Calculated properties

Within PET-OMAD-S+D3(BJ) (machine-learned potential), Be$_2$F$_3$I (Cm) is found to have an atomic volume of 18.3 A^3/atom.
RhTaSi (Pnma) was studied in r²SCAN, where its bare intraband plasma frequency ħω_p equals 1.76 eV, its minimum unscreened plasma energy over polarizations equals 1.62 eV, its ħω of the lowest plasmon equals 22.53 eV, its α$_s$ (opaque sample) equals 45 %, its daylight transmission at 10 nm thickness equals 18 % and its hyperbolic spectral bandwidth Δ(ħω) equals 0.00 eV.
ScTaO4 (Cmmm) was studied in HSE, where its theoretical energy gap equals 4.20 eV.
V$_3$O$_5$F (P$\bar{1}$) was studied in r²SCAN+U, where its electron effective mass at 15° from [110] equals 1.8 m₀, its electron effective mass at 25° from [1$\bar{1}$1] equals 2.8 m₀ and its electron effective mass at 11° from [10$\bar{1}$] equals 12 m₀.
Within r²SCAN+rVV10, amorphous Ta-Hf-Y-O (cation ratio Ta:Hf:Y = 68:18:14) (remark: a learned potential made the glass) is found to have a vibrational specific heat (harmonic, T = 500 K) of 0.353 kJ/(kg K) and a vibrational specific heat (harmonic, T = 600 K) of 0.366 kJ/(kg K).
Mo$_3$MgS$_4$ (P$\bar{1}$) was studied in r²SCAN+SOC (remark: The undoped crystal's own electrons and holes change the coefficient by 10 μV/K or more up to 10¹⁸ per cm³ at 900 K, and the second set's often at heavier doping and lower temperature too. Those values hang on the gap, and on giving electrons and holes the same relaxation time. r2SCAN usually makes a gap too narrow. HSE06 gives these bands a gap of 1.89 eV), where its intrinsic electron or hole concentration at 900 K equals 1.7e+17 cm⁻³.
Zn$_4$AuPt$_3$Ca$_2$ (P$\bar{4}$m2) was studied in r²SCAN, where its volume-normalized absorption cross section of a small nanosphere in water (400–700 nm) equals 22 μm²/μm³ and its volume-normalized absorption cross section of a small nanosphere in water (700–1350 nm) equals 4.7 μm²/μm³.
Z phase (CrNbN) was studied in OFR2 (remark: doubtful: it includes the strain energy of another functional's geometry), where its heat of formation equals -0.92 eV atom⁻¹.
Within r²SCAN+SOC, ScLaRb$_2$S$_4$ (P2/m) is found to have a valence-band spin splitting of 0.00 meV, a valence-band linear Rashba/Dresselhaus spin-splitting coefficient of 0.00 eV Å, a spin-splitting energy ΔE (CB) of 0.00 meV and a spin-splitting parameter α of the conduction band of 0.00 eV Å.
α-diplatinum silicide (-2% strain applied along the [110] axis) was studied in rMS-RPBEl, where its atomic volume equals 15.2 A^3/atom. Experiment gives unstrained Pt2Si (I4/mmm) a volume of 15.49 Å³/atom (diffraction).
zinc tin diphosphide (Cm) was studied in r²SCAN, where its heat of formation equals -0.26 eV atom⁻¹. In the lab, ZnSnP2 (I-42d) shows a formation enthalpy of -0.224 eV/atom.
CB electrons in LaSr$_2$SbO$_6$ (P2$_1$/c) was studied in HSE06+SOC, where its 300 K Seebeck coefficient when doped to 1e+18 carriers per cubic centimeter equals -467 μV/K, its 300 K Seebeck coefficient when doped to 1e+19 carriers per cubic centimeter equals -275 μV/K, its 300 K Seebeck coefficient when doped to 1e+20 carriers per cubic centimeter equals -115 μV/K and its 300 K Seebeck coefficient when doped to 1e+21 carriers per cubic centimeter equals -47 μV/K.
Within r²SCAN+U, LuWO4 (P2/c) (at 300 K) is found to have a lattice thermal conductivity of 6.6 W/m·K, an isotope-pure lattice thermal conductivity (LTC) of 6.6 W/m·K, a lattice thermal conductivity at a grain size of 100 nm of 4.4 W/m·K, a thermal diffusivity of the lattice of 2.5 mm²/s, a volumetric heat capacity at constant volume of 2.69 MJ/(m³ K) and an anharmonic phonon linewidth as a percentage of phonon frequency (weighted by heat capacity) of 2.1.
Ag$_2$LiCl$_4$ (Imma) was studied in HSE, where its largest unsigned sphere-projected magnetic moment among silver sites equals 0.39 μB and its largest unsigned sphere-projected magnetic moment among chlorine sites equals 0.14 μB.
Within r²SCAN+rVV10, In$_2$ScBiS$_6$ (P2$_1$/m) is found to have an exfoliation energy per unit area of 60.5 meV/Å^2, a layer exfoliation energy (ΔE$_{exf}$) of 148 meV per atom and an exfoliation energy without layer relaxation of 95.1 meV/Å^2.
In$_4$Y$_5$Ca (P4/mmm) was studied in r²SCAN, where its total magnetic moment per atom equals 0.00 Bohr magnetons per atom.